First-principles data

When WFe₄Rh (space group F4̄3m, cubic) is calculated with DFT-r2SCAN, the net magnetic moment is 1.53 μB per atom.

We ran DFT-PBEsol on AlInB2PAs3 (space group Cm) and found that its shear modulus (Hill average) is 51.24 GPa, its Young's modulus (Hill average) is 129.1 GPa, its highest zone-centre vibration of the computed cell is 620.5 cm⁻¹, its Poisson's ratio (Hill average) is 0.259, its Vickers hardness (empirical estimate) is 7.737 GPa and its longitudinal speed of sound in a polycrystal is 5.753 km/s.

When Ba3Pd7C2 (space group R-3m) is calculated with PBEsol+DMFT at 600 K with a fixed double counting, the magnetic ions' share of the states at the poorer edge of the gap by DMFT, taken as 0 if there is no gap or a wide band sets it is 0.00 %.

We ran DFT-r2SCAN on Y11Al20RuO48 (space group F222) (remark: the magnetic order is undecided) and found that its largest atomic moment is 2.02 μB, its magnetisation is 0.04 T and its lead of parallel spins over the best other order is 0.0 meV per magnetic atom.

When CdTiSiO5 (space group C2/c) is calculated with DFT-r2SCAN, the nearest neighbours (Si–O) is 1.63 Å, the nearest neighbours (Ti–O) is 1.88 Å and the nearest neighbours (Cd–O) is 2.20 Å.

When Hf2V2C3N (space group Pmmm) is calculated with rev-vdW-DF2, the density of states within about 0.4 eV of the Fermi level is 0.538 states/eV per atom.

We ran HSE06+SOC on holes in B₂AsP (space group I4̄2d, tetragonal) and found that its highest power factor over relaxation time (with a coefficient of at least 100 microvolt per K, 300 K) is 11 ×10¹⁰ W/(m K² s).

We ran DFT-r2SCAN on Na4Sc3RuO8 (space group R-3m) and found that its energy above hull is 27 meV/atom, its cohesive energy is 5.49 eV/atom and its density is 4.16 g/cm³.

We ran DFT-r2SCAN on V2Ni3Si (space group P63/mmc) and found that its site moments (V) is 1.28 μB, its site moments (Ni) is 0.40 μB and its site moments (Si) is -0.06 μB.

When Ca5V3O12(O2) (space group P63/m) is calculated with DFT-r2SCAN, the calculated whole band gap of the insulating spin is 3.42 eV.

We ran HSEsol on jamesonite Pb₄FeSb₆S₁₄ and found that its spin moment of Fe is 3.45 μB.

When Cs₂Rb₂ZnP₂ (space group R3̄m, rhombohedral) is calculated with r2SCAN+rVV10, the mean Bader charge (Cs) is 0.70 e, the mean Bader charge (Rb) is 0.74 e, the mean Bader charge (Zn) is 0.09 e and the mean Bader charge (P) is -1.48 e.

When antisite copper on the lanthanum sublattice in LaCuSe₂ (space group P2₁/c, monoclinic) (in the growth regime where the defect forms most readily) is calculated with r2SCAN with HSE06 band edges, the formation energy with Fermi level at valence band top (charge -1) is 1.91 eV, the formation energy with Fermi level at valence band top (charge -2) is 2.69 eV and the formation energy with Fermi level at valence band top (charge -4) is 7.00 eV.

We ran DFT-r2SCAN on the (411) surface of Sr2YCu2GaO7 (space group Ima2) (remark: may be polar) and found that its surface energy is 1.13 J/m².

When SrCo₂CuO₄ (space group P4/mmm, tetragonal) is calculated with PBEsol+DMFT, the largest lasting moment of a d shell in the paramagnet is 2.811 μB and the largest instantaneous moment of a d shell is 2.857 μB.

When CsNbB₂O₆ (space group Pmn2₁, orthorhombic) is calculated with revPBE+D3, the volume is 15.0 Å³ per atom. Experimentally, it has a volume of 14.58 Å³/atom (diffraction).